Computed values

According to HSE06+D3, HP1-SiS2 (space group P21/c) (-1.2% uniaxial strain along [001]) has a lattice constant a of 6.346 Å, a lattice constant b of 7.963 Å, a lattice constant c of 5.793 Å, a density of 2.145 g/cm³, a mean distance to the nearest neighbour of 2.122 Å and a shortest distance from Si to its first shell of neighbours of 2.120 Å. When unstrained SiS2 (orthorhombic, Ibam) is measured, the density is 2.02 g/cm³.
At the DFT-r2SCAN level, MoCo2 (space group Cmcm) (external pressure of 20 GPa) shows a lattice constant a of 2.542 Å, a lattice constant b of 12.98 Å, a lattice constant c of 4.019 Å, a density of 10.71 g/cm³, a mean distance to the nearest neighbour of 2.471 Å and a shortest distance from Mo to its first shell of neighbours of 2.466 Å.
At the DFT-PBEsol level, Sc3Au2In (space group P4/mmm) shows a lattice constant a of 3.377 Å, a lattice constant c of 10.44 Å, a density of 8.974 g/cm³ and a mean distance to the nearest neighbour of 2.914 Å.
At the DFT-r2SCAN level, AuAg (space group P-3m1) shows a lattice constant a of 2.892 Å, a lattice constant c of 9.637 Å, a density of 14.51 g/cm³ and a mean distance to the nearest neighbour of 2.891 Å.
According to DFT-r2SCAN, Hg substituting for Ga (site 2 of 2) in β-Ga2Se3 (space group Cc) (1 in 20) has a lattice constant a of 6.748 Å, a lattice constant b of 11.86 Å, a lattice constant c of 6.670 Å, a mean distance from the doped site to its 4 nearest neighbours of 2.657 Å and a change in volume per atom of 0.631 %.
At the DFT-r2SCAN level, HfNi6Ga6 (space group C2/m) shows a lattice constant a of 9.453 Å, a lattice constant b of 8.475 Å and a lattice constant c of 4.926 Å.
At the DFT-PBEsol level, LiCu2Si (space group Fm-3m) (external pressure of 20 GPa) shows a lattice constant a of 5.452 Å, a density of 6.644 g/cm³, a mean distance to the nearest neighbour of 2.361 Å, a shortest distance from Li to its first shell of neighbours of 2.361 Å, a longest distance from Li to its first shell of neighbours of 2.361 Å and a change in volume of -11.89 %. When LiCu2Si (Fm-3m) at ambient pressure is measured, a = 5.776 Å (diffraction).
According to DFT-r2SCAN, Y5AgSe4 (space group C2/m) has a lattice constant a of 13.78 Å, a lattice constant b of 4.039 Å, a lattice constant c of 10.18 Å, a density of 5.887 g/cm³, a mean distance to the nearest neighbour of 2.882 Å and a β of the conventional cell of 120.1 °.
According to DFT-r2SCAN, TaNiSi (space group F-43m) (external pressure of 10 GPa) has a lattice constant a of 5.546 Å, a density of 10.43 g/cm³, a mean distance to the nearest neighbour of 2.401 Å, a shortest distance from Ta to its first shell of neighbours of 2.401 Å, a longest distance from Ta to its first shell of neighbours of 2.401 Å and a change in volume of -4.402 %.
According to DFT-r2SCAN, MgSO4 (space group F-43m) has a lattice constant a of 7.776 Å, a density of 1.700 g/cm³, a mean distance to the nearest neighbour of 1.534 Å and a mean distance from S to its 4 nearest neighbours of 1.460 Å. In the lab, MgSO4 (orthorhombic, Cmcm) shows a density of 2.96 g/cm³.
At the rev-vdW-DF2 level, RbY(TeO3)2 (space group Pnma) shows a lattice constant a of 13.633 Å, a lattice constant b of 6.118 Å and a lattice constant c of 8.467 Å. Measurements on it find a = 13.728, b = 6.041, c = 8.632 Å (298 K, diffraction, on the paper's own axes).
According to DFT-HSE06, Sc5Ga3 (space group P6_3/mcm) has a lattice constant a of 8.066 Å and a lattice constant c of 5.996 Å. Experimentally, it has a = 8.067, c = 6.036 Å (Si3Mn5 type).
At the DFT-r2SCAN level, a Sb-on-Ge substitution in Heusler MnCo2Ge (1-in-8 replacement) shows a lattice constant a of 5.722 Å, a mean distance from the doped site to its 8 nearest neighbours of 2.529 Å and a change in volume per atom of 1.955 %.
At the DFT-r2SCAN level, Ba2FeCu3Ga10 (space group Cm) (external pressure of 2.5 GPa) shows a lattice constant a of 10.81 Å, a lattice constant b of 7.017 Å, a lattice constant c of 8.185 Å, a density of 7.031 g/cm³, a mean distance to the nearest neighbour of 2.506 Å and a shortest distance from Cu to its first shell of neighbours of 2.333 Å.
At the vdW-DF-cx level, Pb4(BO3)2(SO4) (space group P2_1/c) shows a lattice constant a of 6.925 Å, a lattice constant b of 15.873 Å, a lattice constant c of 9.562 Å and a cell angle β of 109.94 degrees.
According to DFT-r2SCAN, Zn2GaAl3O8 (space group R-3m) (+1.2% biaxial strain in the (0001) plane) has a lattice constant a of 5.805 Å, a lattice constant c of 14.11 Å, a density of 4.952 g/cm³, a mean distance to the nearest neighbour of 1.935 Å, a shortest distance from Zn to its first shell of neighbours of 1.966 Å and a longest distance from Zn to its first shell of neighbours of 1.968 Å.
According to HSE06+D3, Bi4As2Se3 (space group P-3m1) (uniaxially strained by -1.5% along [1-100]) has a lattice constant a of 4.114 Å, a lattice constant c of 16.83 Å, a density of 8.156 g/cm³, a mean distance to the nearest neighbour of 2.859 Å, a shortest distance from Se to its first shell of neighbours of 2.817 Å and a longest distance from Se to its first shell of neighbours of 3.073 Å.
According to DFT-PBEsol, Ni4CuSn (space group C2/m) has a lattice constant a of 8.072 Å, a lattice constant b of 3.587 Å, a lattice constant c of 5.215 Å, a density of 9.666 g/cm³, a mean distance to the nearest neighbour of 2.493 Å and a β of the conventional cell of 108.4 °.
According to DFT-r2SCAN, CuAgCdGeSe2Te2 (space group P1) (+1% uniaxial strain along [010]) has a lattice constant a of 6.065 Å, a lattice constant b of 6.167 Å, a lattice constant c of 7.222 Å, a density of 5.820 g/cm³, a mean distance to the nearest neighbour of 2.513 Å and a shortest distance from Ag to its first shell of neighbours of 2.624 Å.
According to DFT-PBEsol, MnN (space group I4/mmm) has a lattice constant a of 2.904 Å, a lattice constant c of 4.043 Å, a density of 6.718 g/cm³, a mean distance to the nearest neighbour of 2.021 Å, a shortest distance from N to its first shell of neighbours of 2.021 Å and a longest distance from N to its first shell of neighbours of 2.053 Å. In experiments on it, a = 2.994, c = 4.175 Å (synchrotron powder X-ray diffraction).
At the optB86b-vdW level, famatinite-type Cu3SbSe4 shows a lattice constant a of 5.690 Å and a lattice constant c of 11.321 Å. Experiment gives it a = 5.654 Å.
According to DFT-r2SCAN, SiO2 (space group P6222) (+1.6% uniaxial strain along [0001]) has a lattice constant a of 5.029 Å, a lattice constant c of 5.633 Å, a density of 2.426 g/cm³, a mean distance to the nearest neighbour of 1.610 Å, a shortest distance from O to its first shell of neighbours of 1.610 Å and a longest distance from O to its first shell of neighbours of 1.610 Å. In experiments on unstrained SiO2 (β-quartz, P6222), a = 5, c = 5.5 Å and the density is 2.533 g/cm³ (high-temperature phase).
At the r2SCAN+rVV10 level, PbSnSe2 (space group Amm2) shows a lattice constant a of 4.324 Å, a lattice constant b of 4.271 Å, a lattice constant c of 11.91 Å, a density of 7.306 g/cm³ and a mean distance to the nearest neighbour of 2.765 Å.
According to DFT-HSE06, CsAgS3 (space group C2/c) (+1% equibiaxial strain in (001)) has a lattice constant a of 6.284 Å, a lattice constant b of 13.91 Å, a lattice constant c of 7.667 Å, a density of 3.587 g/cm³, a mean distance to the nearest neighbour of 2.426 Å and a shortest distance from Ag to its first shell of neighbours of 2.369 Å.